{"formula": "Np", "sg": "P4/nmm", "xc": "HSE06", "atomic volume [Å^3/atom]": 17.8, "experimental value": "Np (Pnma): volume 19.22 Å³/atom (diffraction)"}
{"formula": "tetragonal MnGa(001) deposited on orthorhombic YGe(001)", "xc": "r2SCAN+rVV10", "work of separation (WoS) [J/m²]": 2.25, "shortest nearest-neighbour distance across the interface [angstrom]": 2.58}
{"formula": "BaLiSeF", "sg": "P4/nmm", "xc": "PBEsol", "remark": "without LO-TO splitting", "highest-frequency Γ mode without LO–TO splitting [1/cm]": 402}
{"formula": "Ag6CdTe4", "sg": "I-42m", "xc": "r2SCAN+rVV10", "solar absorptance at zero transmittance [%]": 61, "daylight transmittance of a 10 nm film [%]": 34, "spectral width of the hyperbolic regime [eV]": 0.00, "average interband ε₂ between 800 and 2500 nm": 3.5}